DFT results

1. gamma-MoNi₃: DFT-HSE06 average volume per atom 11.4 Å³/atom [experimental value: volume = 11.90 Å³/atom (diffraction)]
2. CsEr2Ag3Te5 (Cmcm): r2SCAN+rVV10 average volume per atom 30.5 Å³/atom [experimental value: volume = 30.75 Å³/atom (293 K, diffraction)]
3. Ca2Mg3Al (R-3m): DFT-r2SCAN average volume per atom 26.2 Å³/atom
4. EuMn2P2 (P-3m1): HSE12s (remark: doubtful) average volume per atom 22.6 Å³/atom
5. PbSi₇C₂Ge₆ (Imm2), ε_[001] = +1.6%, uniaxial: DFT-HSE06 average volume per atom 18.9 Å³/atom
6. Pb₂Mg₂SnSe₅ (R3m): PET-MAD-S 1.6 (machine-learned potential) average volume per atom 25.5 Å³/atom
7. Nb3MoPdHg3C2 (P-3m1): DFT-r2SCAN average volume per atom 16.1 Å³/atom
8. SrCaNi₂Ag₂Si₄ (C222): DFT-PBEsol average volume per atom 17.2 Å³/atom
9. K₂MnBr₆ (P2₁/c): r2SCAN+U+rVV10 average volume per atom 29.2 Å³/atom
10. gallium bromide (P2₁/c): optB86b-vdW average volume per atom 31.9 Å³/atom [experimental value: volume = 32.76 Å³/atom (diffraction)]
11. rock-salt stannous sulfide (Fm3̄m), 4.5 GPa: vdW-DF2 average volume per atom 25.5 Å³/atom [experimental value: SnS (Fm-3m) at ambient pressure: volume = 24.39 Å³/atom (diffraction)]
12. β-molybdenum monoboride, biaxially strained by +1% in the (010) plane: DFT (LDA) average volume per atom 10.2 Å³/atom [experimental value: unstrained MoB (I41/amd): volume = 10.23 Å³/atom (diffraction)]
13. Ge9Sn (I-4): GFN1-xTB (tight binding) average volume per atom 24.9 Å³/atom
14. GaAl₂In₂BP₆ (Cm): DFT-PBEsol average volume per atom 20.1 Å³/atom
15. potassium heptafluoroprotactinate(V) (C2/c): DFT-r2SCAN average volume per atom 15.3 Å³/atom [experimental value: volume = 15.15 Å³/atom (100 K, diffraction)]
16. Ho₅Rh₂O₁₂ (C2/m): DFT-r2SCAN average volume per atom 12.8 Å³/atom